Computed values

AgCaF5 (P-1, triclinic); r²SCAN; average volume per atom 14.6 A^3/atom
CaBeSi (P63/mmc, hexagonal); r²SCAN; average volume per atom 19.0 A^3/atom
ordered Mg0.5Zn0.5Se (P3m1, trigonal), biaxial ε_∥ = -1%, (0001) plane; PET-MAD-S 1.6+D3(BJ) (machine-learned potential); average volume per atom 23.8 A^3/atom
BiSbTe3 (P21/m); PET-MAD-S 1.6+D3(BJ) (machine-learned potential); average volume per atom 34.1 A^3/atom
delafossite cuprous aluminate (R-3m, rhombohedral); rigid-ion Morse (force field); average volume per atom 9.8 A^3/atom [experimental value: volume = 10.04 Å³/atom (diffraction)]
Cs2CeBr6 (P-31m, trigonal); r2SCAN+rVV10; average volume per atom 45.7 A^3/atom
fluorite-type mercuric fluoride, P = 1.5 GPa; MACE-MPA-0 (machine-learned potential); average volume per atom 15.0 A^3/atom [experimental value: HgF2 (Fm-3m) at ambient pressure: volume = 14.17 Å³/atom (diffraction)]
NiAs-type titanium arsenide (P63/mmc, hexagonal); r2SCAN+rVV10; average volume per atom 17.5 A^3/atom
Ag2ZnCl6 (C2/m, monoclinic); r2SCAN+rVV10; average volume per atom 22.9 A^3/atom
Y2Co2H9 (C2/m); r²SCAN; average volume per atom 8.4 A^3/atom
KNa2VO4 (Pmn21, orthorhombic); r²SCAN; average volume per atom 15.5 A^3/atom
ordered Mg0.5Zn0.5O (P-4m2, tetragonal), biaxial ε_∥ = +0.8%, (100) plane; rigid-ion Morse (force field); average volume per atom 12.0 A^3/atom
AgHgS (Cmcm, orthorhombic); PBEsol; average volume per atom 24.1 A^3/atom
GaBP2 (R3m, rhombohedral); PBEsol; average volume per atom 15.6 A^3/atom
rock-salt lithium chloride (Fm-3m, cubic); PBE; average volume per atom 17.0 A^3/atom [experimental value: volume = 17.00 Å³/atom (diffraction)]
YRhAl (Pnma, orthorhombic); r²SCAN; average volume per atom 19.1 A^3/atom
Li2PtP2 (P4/mbm, tetragonal); r²SCAN; average volume per atom 14.9 A^3/atom
fluorite calcium fluoride, biaxial ε_∥ = -1.5%, (001) plane; PBE; average volume per atom 13.6 A^3/atom [experimental value: unstrained CaF2 (Fm-3m): volume = 13.59 Å³/atom (298 K, diffraction)]
beta-lithium nitride, uniaxial [1-100] strain of +3%; WC; average volume per atom 8.9 A^3/atom [experimental value: unstrained Li3N (P6/mmm): volume = 11.36 Å³/atom (diffraction)]
Li2SnN2 (P-3m1); MACE-MPA-0 (machine-learned potential); average volume per atom 10.4 A^3/atom
ordered BiI0.5Br0.5 (C2/m, monoclinic); r2SCAN+rVV10; average volume per atom 36.5 A^3/atom
PbReO4I (R3); r2SCAN+rVV10; average volume per atom 25.0 A^3/atom
ordered BeTe0.5Se0.5 (P-4m2, tetragonal); LDA; average volume per atom 18.9 A^3/atom
Li4CuAlSi2 (P-4m2); r2SCAN+rVV10; average volume per atom 13.2 A^3/atom